DFT results

r²SCAN run on ordered Ba0.5Sr0.5BiO3 (space group #4), at 300 K finished: lattice thermal conductivity (a) = 1.6 W/(m K), lattice thermal conductivity (b) = 1.6 W/(m K), lattice thermal conductivity (c) = 1.4 W/(m K)
r²SCAN run on LaPtSbO6 (space group #149), at 600 K finished: lattice thermal conductivity = 4.3 W/(m K), isotopically pure lattice thermal conductivity = 4.3 W/(m K), lattice thermal conductivity in 100 nm grains = 3.4 W/(m K), lattice thermal diffusivity = 1.6 mm²/s, isochoric heat capacity = 2.74 MJ/(m³ K), heat capacity weighted anharmonic linewidth percent of frequency = 1.9
r2SCAN+rVV10 run on wurtzite gallium antimonide, at 300 K finished: lattice thermal conductivity (a) = 31 W/(m K), lattice thermal conductivity (b) = 31 W/(m K), lattice thermal conductivity (c) = 27 W/(m K) [measured: GaSb (F-43m): thermal conductivity = 40 W/(m K) (300 K); GaSb (cubic, F-43m): thermal conductivity = 0.33 W/(cm K) (300 K)]
r2SCAN+U run on silver chromite (AgCrO2) (space group #13), at 600 K finished: lattice thermal conductivity = 18 W/(m K), isotopically pure lattice thermal conductivity = 18 W/(m K), lattice thermal conductivity in 100 nm grains = 13 W/(m K), lattice thermal diffusivity = 5.6 mm²/s, isochoric heat capacity = 3.22 MJ/(m³ K), heat capacity weighted anharmonic linewidth percent of frequency = 1.5
r2SCAN+rVV10 run on KGdTe2 (space group #166), at 300 K finished: lattice thermal conductivity (a) = 3.8 W/(m K), lattice thermal conductivity (b) = 3.8 W/(m K), lattice thermal conductivity (c) = 2.0 W/(m K)
r2SCAN+U run on orthorhombic neodymium manganite, at 600 K finished: lattice thermal conductivity = 3.4 W/(m K), isotopically pure lattice thermal conductivity = 3.4 W/(m K), lattice thermal conductivity in 100 nm grains = 2.8 W/(m K), lattice thermal diffusivity = 1.1 mm²/s, isochoric heat capacity = 3.23 MJ/(m³ K), heat capacity weighted anharmonic linewidth percent of frequency = 4.2
r2SCAN+rVV10 run on calcium chlorite (Ca(ClO2)2) (space group #68), at 300 K finished: lattice thermal conductivity = 4.1 W/(m K), isotopically pure lattice thermal conductivity = 4.2 W/(m K), lattice thermal conductivity in 100 nm grains = 3.3 W/(m K), lattice thermal diffusivity = 1.8 mm²/s, isochoric heat capacity = 2.32 MJ/(m³ K), heat capacity weighted anharmonic linewidth percent of frequency = 2.3
r2SCAN+rVV10 run on Bi2Hg3S2Cl8 (space group C2/m), at 300 K finished: lattice thermal conductivity (a) = 0.93 W/(m K), lattice thermal conductivity (b) = 0.84 W/(m K), lattice thermal conductivity (c) = 0.70 W/(m K)
r²SCAN run on SrAuO2 (space group #12), at 600 K finished: lattice thermal conductivity = 3.0 W/(m K), isotopically pure lattice thermal conductivity = 3.0 W/(m K), lattice thermal conductivity in 100 nm grains = 2.4 W/(m K), lattice thermal diffusivity = 1.2 mm²/s, isochoric heat capacity = 2.50 MJ/(m³ K), heat capacity weighted anharmonic linewidth percent of frequency = 5.2
r²SCAN run on stannite-type copper cobalt tin selenide, at 300 K finished: lattice thermal conductivity = 7.5 W/(m K), isotopically pure lattice thermal conductivity = 7.6 W/(m K), lattice thermal conductivity in 100 nm grains = 3.3 W/(m K), lattice thermal diffusivity = 4.3 mm²/s, isochoric heat capacity = 1.74 MJ/(m³ K), heat capacity weighted anharmonic linewidth percent of frequency = 1.9 [measured: thermal conductivity = 1.6 W/(m K) (polycrystal, 97% dense, 298 K, laser flash with Dulong-Petit heat capacity)]
r²SCAN run on LiAg3O2 (space group #72), at 300 K finished: lattice thermal conductivity = 2.5 W/(m K), isotopically pure lattice thermal conductivity = 2.5 W/(m K), lattice thermal conductivity in 100 nm grains = 2.2 W/(m K), lattice thermal diffusivity = 0.98 mm²/s, isochoric heat capacity = 2.56 MJ/(m³ K), heat capacity weighted anharmonic linewidth percent of frequency = 3.9
r²SCAN run on RbNbO3 (space group P-1), at 300 K finished: lattice thermal conductivity = 0.77 W/(m K), isotopically pure lattice thermal conductivity = 0.77 W/(m K), lattice thermal conductivity in 100 nm grains = 0.75 W/(m K), lattice thermal diffusivity = 0.41 mm²/s, isochoric heat capacity = 1.89 MJ/(m³ K), heat capacity weighted anharmonic linewidth percent of frequency = 5.8
r²SCAN run on LaB3O6 (space group C2/c), at 600 K finished: lattice thermal conductivity (a) = 4.3 W/(m K), lattice thermal conductivity (b) = 1.9 W/(m K), lattice thermal conductivity (c) = 1.7 W/(m K)
r²SCAN run on CaB2C6 (space group #42), at 600 K finished: lattice thermal conductivity = 41 W/(m K), isotopically pure lattice thermal conductivity = 44 W/(m K), lattice thermal conductivity in 100 nm grains = 35 W/(m K), lattice thermal diffusivity = 15 mm²/s, isochoric heat capacity = 2.69 MJ/(m³ K), heat capacity weighted anharmonic linewidth percent of frequency = 1.6
r2SCAN+rVV10 run on Mn2TiTe6 (space group #12), at 300 K (remark: metallic, and in good metals electrons carry most of the heat; the lattice part leaves out scattering by electrons, so may be too high) finished: lattice thermal conductivity (a) = 1.8 W/(m K), lattice thermal conductivity (b) = 4.9 W/(m K), lattice thermal conductivity (c) = 1.4 W/(m K)
r²SCAN run on CdAlIO6 (space group P-31c), at 600 K finished: lattice thermal conductivity (a) = 4.8 W/(m K), lattice thermal conductivity (b) = 4.8 W/(m K), lattice thermal conductivity (c) = 2.6 W/(m K)